Simulation summary

We ran HSE06 on Ca₃SeS₂ (P-3m1, trigonal) and found that its electronic permittivity is 4.63, its refractive index is 2.15, its birefringence is 0.005, its reflectance below the gap is 0.134 and its electronic polarisability is 18.9 Å³ per formula unit.
When ZnFeP₂O₇ (P-1, triclinic) is calculated with r2SCAN+U and HSE06, the electronic permittivity is 2.94, the ionic permittivity is 5.59, the refractive index is 1.71, the birefringence is 0.033, the reflectance below the gap is 0.069 and the electronic polarisability is 11.4 Å³ per formula unit.
We ran r2SCAN+U+rVV10 and HSE06 on the indium chromium fluoride In₂Cr₃F₈ (P-1, triclinic) and found that its electronic permittivity is 3.45, its ionic permittivity is 4.04, its refractive index is 1.86, its birefringence is 0.451, its reflectance below the gap is 0.090 and its electronic polarisability is 23.5 Å³ per formula unit.
We ran r2SCAN and r2SCAN+rVV10 on the thallium mercury iodide Tl₄HgI₆ (P4/mnc, tetragonal) and found that its electronic permittivity is 6.47, its refractive index is 2.54, its birefringence is 0.115, its reflectance below the gap is 0.190, its electronic polarisability is 62.3 Å³ per formula unit and its highest polar longitudinal frequency is 177 cm-1.
Experimentally, La3Ga5SiO14 (P321) has a size of the birefringence of 0.0112 (at 589.3 nm, optically positive, prism goniometry). Experimentally, La3Ga5SiO14 (langasite, P321) has a refractive index of 1.921 (single crystal, at 589 nm, along c, 298 K). When La3Ga5SiO14 (P3) is calculated with HSE06, the electronic permittivity is 3.53, the refractive index is 1.88, the birefringence is 0.010, the reflectance below the gap is 0.093 and the electronic polarisability is 32.2 Å³ per formula unit.
We ran r2SCAN and r2SCAN+rVV10 on the strontium tin arsenide Sr₁₄Sn₃As₁₂ (R3, rhombohedral) and found that its electronic permittivity is 9.46, its ionic permittivity is 10.4, its refractive index is 3.08, its birefringence is 0.038, its reflectance below the gap is 0.259 and its electronic polarisability is 150 Å³ per formula unit.
When the silver nickel fluoride Ag₂NiF₄ (Pbam, orthorhombic) is calculated with HSE06, the electronic permittivity is 3.00, the refractive index is 1.73, the birefringence is 0.015, the reflectance below the gap is 0.072 and the electronic polarisability is 8.62 Å³ per formula unit.
When Ag₂MgGeSe₄ (I-4, tetragonal) is calculated with r²SCAN, the electronic permittivity is 7.15.
We ran r2SCAN+U and HSE06 on the calcium cobalt manganese oxide Ca₃CoMnO₆ (C2/c, monoclinic) (remark: has imaginary modes) and found that its electronic permittivity is 4.30, its refractive index is 2.07, its birefringence is 0.147, its reflectance below the gap is 0.122, its electronic polarisability is 15.9 Å³ per formula unit and its highest polar longitudinal frequency is 693 cm-1.
As measured, Cu2O (Pn-3m) has a refractive index of 2.787 (at 589 nm). As measured, Cu2O (phase not stated) has an electronic permittivity of 6.46 (at 5 K or lower). We ran HSE06 on Cu2O (I41/amd) and found that its electronic permittivity is 9.02, its refractive index is 3.00, its birefringence is 0.291, its reflectance below the gap is 0.250 and its electronic polarisability is 6.04 Å³ per formula unit.
When Sc₂GeO₅ (C2/c, monoclinic) is calculated with HSE06, the electronic permittivity is 3.52, the refractive index is 1.88, the birefringence is 0.031, the reflectance below the gap is 0.093 and the electronic polarisability is 10.9 Å³ per formula unit.
We ran r2SCAN+U and HSE06 on the nickel manganese oxide NiMn₂O₄ (Imma, orthorhombic) and found that its electronic permittivity is 6.42, its ionic permittivity is 5.73, its refractive index is 2.53, its birefringence is 0.186, its reflectance below the gap is 0.188 and its electronic polarisability is 11.4 Å³ per formula unit.
We ran HSE06 on Ba₃FeSbO₇ (I4mm, tetragonal) and found that its electronic permittivity is 4.19, its refractive index is 2.05, its birefringence is 0.061, its reflectance below the gap is 0.118 and its electronic polarisability is 22.3 Å³ per formula unit.
We ran HSE06 on KLaSiS₄ (P2₁, monoclinic) and found that its electronic permittivity is 4.24, its refractive index is 2.06, its birefringence is 0.229, its reflectance below the gap is 0.120 and its electronic polarisability is 22.0 Å³ per formula unit.
We ran r²SCAN on CsAg(NO₃)₂ (C2/m, monoclinic) and found that its electronic permittivity is 2.59, its ionic permittivity is 4.23, its refractive index is 1.61, its birefringence is 0.127, its reflectance below the gap is 0.055 and its electronic polarisability is 13.0 Å³ per formula unit.
When the calcium tantalum nitride Ca₂TaN₃ (Cmc2₁, orthorhombic) is calculated with r²SCAN, the electronic permittivity is 5.01, the ionic permittivity is 5.50, the refractive index is 2.24, the birefringence is 0.058, the reflectance below the gap is 0.146 and the electronic polarisability is 13.3 Å³ per formula unit.